Computed values

At the r2SCAN+rVV10 level, VWSe2S2 (P-6m2, no. 187) shows a sizes of spin moments (with spin-orbit coupling, V) of 0.98 μB and a net spin moment (with spin-orbit coupling) of 1.00 μB per formula unit.
According to r2SCAN+U, BaCuInF7 (C2/c) has a computed least direct gap of 3.69 eV.
According to HSE06+D3(BJ), Nb2S (P4/nmm) (+1% uniaxial strain along [110]) has a lowest optical phonon at the zone centre (negative if imaginary) of 36.03 cm⁻¹.
According to vdW-DF2, HfRuIrAl (F-43m) (-1% uniaxial strain along [111]) has a volume of 16 Å³ per atom.
At the r2SCAN level, YGaO3 (C2/c, no. 15) shows an elastic constant (C44) of 57.4 GPa, an elastic constant (C55) of 56.9 GPa, an elastic constant (C66) of 59.6 GPa, an elastic constant (C15) of -0.8 GPa, an elastic constant (C25) of -8.1 GPa and an elastic constant (C35) of 1.1 GPa.
According to HSE06+SOC, Ge2TeSe (R3m, no. 160) has a undoped conductivity over relaxation time (a, 300 K) of 0.011 ×10¹⁸ per Ω m s, a undoped conductivity over relaxation time (a, 600 K) of 0.51 ×10¹⁸ per Ω m s, a undoped conductivity over relaxation time (a, 900 K) of 2.3 ×10¹⁸ per Ω m s, a undoped conductivity over relaxation time (c, 300 K) of 0.0084 ×10¹⁸ per Ω m s, a undoped conductivity over relaxation time (c, 600 K) of 0.39 ×10¹⁸ per Ω m s and a undoped conductivity over relaxation time (c, 900 K) of 1.7 ×10¹⁸ per Ω m s.
According to r2SCAN, VCuSi (I4/mmm) has a formation energy of -0.3 eV per atom.
At the LDA level, orthorhombic CaCl2 (Pnnm, no. 58) shows a volume of 26 Å³ per atom. In the lab, it shows a volume of 28.09 Å³/atom (diffraction).
At the HSE06 level, Ni on Zn's site in CsTmZnSe3 (Cmcm) (remark: 4f levels left out) shows a transition level above valence band (0/-1) of 1.49 eV and a transition level below conduction band (0/-1) of 1.57 eV.
At the r2SCAN level, the complex formed by a nitrogen atom occupying an oxygen lattice site and a strontium atom occupying a lanthanum lattice site (N_O–Sr_La) in rhombohedral perovskite LaAlO3 shows a binding energy (positive if they attract) (N_O(+4) + Sr_La(-1) → N_O–Sr_La(+3)) of 0.37 eV, a binding energy (positive if they attract) (N_O(+3) + Sr_La(-1) → N_O–Sr_La(+2)) of 0.50 eV, a binding energy (positive if they attract) (N_O(0) + Sr_La(-1) → N_O–Sr_La(-1)) of 0.01 eV and a binding energy (positive if they attract) (N_O(-1) + Sr_La(-1) → N_O–Sr_La(-2)) of -0.21 eV.
At the r2SCAN with HSE06's shift level, amorphous Ga37Mg29In28Sn6 oxide (remark: a learned potential made the glass) shows a refractive index at 633 nm of 1.925.
According to r2SCAN+rVV10, Cs2HgPdCl6 (I4/mmm, no. 139) has an elastic constant (C11) of 38.0 GPa, an elastic constant (C12) of 20.8 GPa, an elastic constant (C13) of 10.1 GPa, an elastic constant (C33) of 43.6 GPa, an elastic constant (C44) of 7.8 GPa and an elastic constant (C66) of 21.7 GPa.
At the r2SCAN+rVV10 shifted to the HSE06 gap level, C14H10Br2Cu2N4 (C2/c, no. 15) shows a computed onset above band gap of 0.00 eV, an onset of direct absorption at 10 per μm of 1.75 eV, a direct absorption at 589 nm of 12 per μm and an efficiency of an ideal solar cell 0.5 μm thick by direct absorption of 25.8 %.
At the PBEsol level, ScTi2Ir3 (C2/m, no. 12) shows a bulk modulus of 221 GPa.
According to r2SCAN, Y5Pd2Sb (I4/mcm, no. 140) has a field gradient Vzz (Pd) of 6.64 ×10²¹ V/m², a field gradient's asymmetry (Pd) of 0.55, a quadrupole coupling size (Pd) of 106 MHz, a highest NQR line (Pd) of 30.2 MHz, a field gradient Vzz (Sb) of 2.46 ×10²¹ V/m² and a field gradient's asymmetry (Sb) of 0.00.
At the r2SCAN with HSE06 band edges level, an oxygen-site vacancy (V_O) in Ba2TiO4 (P2_1/c, no. 14) (Wyck. 4e, frac. coords [0.33, 0.24, 0.81]) (remark: further charges may be stable) shows an emission width at 300 K (hole capture at charge +1) of 0.78 eV.